rutile TiO2 (P42/mnm): calculated and measured properties

Poisson's ratio. Calculations give 0.289 with DFT (PBEsol), 0.288 with PBE+D3, 0.286 with rVV10, 0.27 with vdW-DF2, 0.299 with SevenNet-l3i5 (machine-learned potential), 0.282 with DFT (r2SCAN), 0.27 with BEEF-vdW, 0.325 with PET-OMAD-S (machine-learned potential), 0.276 with DFT (PBE), 0.289 with revTPSS, 0.276 with hybrid DFT (HSE06), 0.302 with DFT-LDA, 0.288 with vdW-DF3-opt2 and 0.283 with r2SCAN+D4. In the lab it is 0.28 (296 K, purity 99.6%, sample density 4.01 g/cm3), 0.281 (rutile, single crystal, 298 K, Hill average from single-crystal constants, Brillouin scattering) and 0.27 (rutile).

Density. Calculations give 4.29 g/cm³ with hybrid DFT (HSE06), 4.271 g/cm³ with DFT (PBEsol), 4.375 g/cm³ with DFT-LDA, 4.25 g/cm³ with DFT (r2SCAN), 4.26 g/cm³ with r2SCAN+U+rVV10, 4.29 g/cm³ with r2SCANh, 4.23 g/cm³ with r2SCAN+U, 4.23 g/cm³ with vdW-DF3-opt2, 4.28 g/cm³ with r2SCAN+rVV10, 4.38 g/cm³ with HSE06+D3 and 4.139 g/cm³ with DFT (PBE). In the lab it is 4.25 g/cm³ (rutile), 4.23 g/cm³ (rutile) and 4.24 g/cm³ (rutile, specific gravity of mineral).

Longitudinal speed of sound. Calculations give 9.019 km/s with MACE-MPA-0 (machine-learned potential), 9.233 km/s with DFT (PBE), 9.63 km/s with DFT (r2SCAN), 8.777 km/s with CHGNet 0.3.0 (machine-learned potential), 9.391 km/s with DFT (PBEsol), 9.795 km/s with PBE0, 9.762 km/s with rigid-ion Morse (force field), 9.036 km/s with RPBE, 9.378 km/s with PET-MAD-S 1.6 (machine-learned potential), 8.995 km/s with MACE-MPA-0+D3(BJ) (machine-learned potential), 8.82 km/s with PET-OMAD-S (machine-learned potential), 9.548 km/s with DFT-LDA, 9.775 km/s with hybrid DFT (HSE06) and 9.206 km/s with SevenNet-l3i5 (machine-learned potential). Measurements give 9.262 km/s (rutile, single crystal, 298 K, Hill average from single-crystal constants, ultrasonic pulse), 9.15 km/s (rutile, polycrystal) and 9.26 km/s (rutile, polycrystal, Hill average from single-crystal data).

Debye temperature. Calculations give 780.5 K with DFT (PBEsol), 778.2 K with PET-OMat-S (machine-learned potential), 799.5 K with PET-MAD-S 1.6 (machine-learned potential), 844.3 K with rigid-ion Morse (force field), 827.7 K with hybrid DFT (HSE06), 708.4 K with CHGNet 0.3.0 (machine-learned potential), 777 K with DFT-LDA, 743.6 K with SevenNet-l3i5 (machine-learned potential), 806 K with DFT (r2SCAN), 689 K with PET-OMAD-S (machine-learned potential), 753.4 K with MACE-MPA-0 (machine-learned potential), 772.8 K with DFT (PBE), 763 K with RPBE and 829.1 K with PBE0. In the lab it is 780 K (rutile, low-temperature limit).

Lattice constant a. Calculations give 4.588 Å with SCAN, 4.688 Å with RPBE, 4.6 Å with MS2, 4.579 Å with PBE0, 4.553 Å with DFT-LDA, 4.597 Å with DFT (r2SCAN), 4.676 Å with revPBE, 4.598 Å with AM05, 4.604 Å with revPBE+D3, 4.594 Å with DFT (PBEsol), 4.581 Å with hybrid DFT (HSE06), 4.685 Å with BLYP, 4.647 Å with DFT (PBE) and 4.584 Å with r2SCAN+rVV10. Measurements give 4.587 Å (rutile), 4.594 Å (rutile, 298 K) and 4.586 Å (rutile).

Band gap. Calculations give 2.69 eV with mBJ, 3.58 eV with GW (G0W0 from HSE06), 1.80 eV with DFT-LDA, 2.21 eV with DFT (r2SCAN), 6.50 eV with CAM-B3LYP, on the r2SCAN structure, 1.86 eV with DFT (PBE), 1.83 eV with DFT (PBEsol), 3.19 eV with GW (G0W0 from LDA), 3.22 eV with GW (G0W0 from PBEsol), 3.38 eV with hybrid DFT (HSE06), 4.08 eV with PBE0, 1.80 eV with LDA (VWN), 2.18 eV with PBE+U+D3(BJ) and 3.04 eV with PBEsol with ACBN0's U's, on the r2SCAN structure. In the lab it is 3.0 eV (rutile, bulk) and 3.05 eV (rutile).

Pressure slope of the gap. Calculations give 4.3 meV/GPa with DFT (r2SCAN). Measurements give 11.7 meV/GPa (rutile, 298 K, direct forbidden edge) and 11.9 meV/GPa (rutile, 298 K, indirect edge, wavelength-modulated absorption).

C66. Calculations give 244 GPa with PBE0, 243 GPa with hybrid DFT (HSE06), 212 GPa with DFT (PBE), 246 GPa with r2SCANh, 229 GPa with DFT (PBEsol), 237 GPa with DFT (r2SCAN), 225 GPa with revTPSS, 229 GPa with revPBE+D3, 242 GPa with r2SCAN+rVV10, 242 GPa with r2SCAN+D4, 243 GPa with r2SCAN+D3, 245 GPa with DFT-LDA, 226 GPa with PBE+D3 and 229 GPa with vdW-DF-cx. Experiment gives 192 GPa (rutile, 298 K), 194 GPa (rutile, single crystal, 293 K), 194.77 GPa (rutile, single crystal, 298 K) and 193 GPa (rutile, single crystal).

Lattice constant c. Calculations give 2.944 Å with hybrid DFT (HSE06), 2.95 Å with r2SCAN+D4, 2.942 Å with DFT (PBEsol), 2.982 Å with rVV10, 2.968 Å with DFT (PBE), 2.955 Å with optB86b-vdW, 2.979 Å with RPBE, 2.956 Å with revPBE+D3, 2.954 Å with DFT (r2SCAN), 2.921 Å with DFT-LDA, 2.962 Å with B3LYP, 2.962 Å with optB88-vdW, 2.944 Å with PBE0 and 2.948 Å with vdW-DF-cx. Experiment gives 2.959 Å (rutile) and 2.962 Å (rutile).

Formation energy. Calculations give -3.252 eV/atom with vdW-DF3-opt2, -3.136 eV/atom with DFT (PBEsol), -3.18 eV/atom with hybrid DFT (HSE06), -3.318 eV/atom with DFT (r2SCAN), -3.227 eV/atom with MS1, -3.354 eV/atom with r2SCANh, -3.398 eV/atom with DFT-LDA, -3.279 eV/atom with PET-OMATPES (a learned potential that was trained on r2SCAN), at its own relaxed structure and not DFT's, -3.053 eV/atom with PBE+D3(BJ), -2.943 eV/atom with MACE-MPA-0 (a learned potential that was trained on PBE), at its own relaxed structure and not DFT's, -3.331 eV/atom with r2SCAN+D3, -3.093 eV/atom with SevenNet-0+D3(BJ) (machine-learned potential), -3.02 eV/atom with BEEF-vdW, with its ensemble's spread and -3.379 eV/atom with rSCAN. Measurements give -944 kJ/mol, or -3.261 eV/atom (formation enthalpy, rutile, 298 K).